Calculated properties

crystal	space group	method	result	expt.
In0.4375Ga0.5625As0.1875P0.8125/In0.125Al0.875As0.125P0.875 heterostructure, strained to GaAs (001)	-	HSE06+SOC	conduction band offset (In0.125Al0.875As0.125P0.875 relative to In0.4375Ga0.5625As0.1875P0.8125) -0.234 eV; valence band offset (In0.4375Ga0.5625As0.1875P0.8125 relative to In0.125Al0.875As0.125P0.875) 0.427 eV; computed E_g(In0.4375Ga0.5625As0.1875P0.8125) 1.74 eV; computed E_g(In0.125Al0.875As0.125P0.875) 1.93 eV	-
Rb3Na2CeF9	P-3m1	r2SCAN shifted to the HSE06 gap	threshold energy for direct absorption of 1 per micrometer 3.98 eV; computed absorption threshold measured from the band-gap energy 0.72 eV; threshold energy for direct absorption of 10 per micrometer 6.05 eV; optical absorption coefficient for vertical transitions at a wavelength of 589 nm 0.00 per μm; ideal solar cell efficiency for a 0.5 μm thick absorber with direct absorption only 0.4 %	-
C6H14N4O6	P21/c	HSE06+D3	cell volume per atom 8.6 Å³/atom	volume = 8.95 Å³/atom (200 K, diffraction)
Mg7In4Sn	P-3m1	DFT-r2SCAN	spectral reflectance R(λ) at 450 nm 83 %; spectral reflectance R(λ) at 550 nm 80 %; spectral reflectance R(λ) at 633 nm 83 %; spectral reflectance R(λ) at 650 nm 84 %	-